Fe4O5 (Cmcm): calculated and measured properties

Bulk modulus. Calculations give 204 GPa with r²SCAN, 163 GPa with revPBE, 182 GPa with PBEsol, Reuss's bound at 300 K, on the crystal relaxed again in that, 159 GPa with RPBE, 161 GPa with PBE+U, 153 GPa with PET-OMat, Reuss's bound at 300 K, on a structure that the potential relaxed and DFT didn't, 176 GPa with B3LYP, 174 GPa with GGA-PBE, 209 GPa with r²SCANh, 208 GPa with r²SCAN+D3, 179 GPa with r²SCAN+U, Reuss's bound at 300 K, 189 GPa with r²SCAN+U, 211 GPa with HSEsol and 190 GPa with GGA-PBEsol. Measurements give 201 GPa (high-pressure Fe4O5, powder, 300 K, synchrotron XRD in diamond-anvil cell), 188 GPa (high-pressure Fe4O5, powder, 300 K, synchrotron XRD in diamond-anvil cell) and 185.7 GPa (high-pressure Fe4O5, X-ray diffraction under compression).

Volume. Calculations give 10.71 Å³/atom with MACE-MPA-0 (machine-learned potential), 9.66 Å³/atom with r²SCAN+rVV10, 9.91 Å³/atom with GGA-PBE, 9.89 Å³/atom with HSE06, 9.79 Å³/atom with optB88-vdW, 9.285 Å³/atom with GGA-PBEsol, 10.03 Å³/atom with rVV10, 9.88 Å³/atom with PBE0, 9.57 Å³/atom with HSEsol, 9.7 Å³/atom with rev-vdW-DF2, 9.76 Å³/atom with r²SCAN, 8.7 Å³/atom with LDA, 9.72 Å³/atom with revTPSS and 9.62 Å³/atom with vdW-DF3-opt2. Measurements give 9.94 Å³/atom (diffraction).